Computed values

compound  space group  functional  result  expt.
Ruddlesden–Popper Sr3Ti2O7  I4/mmm  r2SCAN+D3(BJ)-ATM  min. optical phonon freq. at Γ (imag. as negative) 88.33 cm-1; direction-averaged optical dielectric constant 4.905; long-wavelength refractive index n∞ averaged over polarisation directions 2.215; double refraction (ne − no) -0.043  electronic permittivity 4.7 (powder, infrared reflectivity fit)
Ba2BiI  No. 166  r2SCAN shifted to the HSE06 gap+SOC  zero-frequency electronic refractive index 2.66; electronic part of the relative permittivity (εel) 7.06; real part of the complex refractive index at 589 nm 2.76; double refraction at long wavelengths 0.034; birefringence Δn at 589 nm 0.251; threshold energy for direct absorption of 1 per micrometer 1.14 eV  -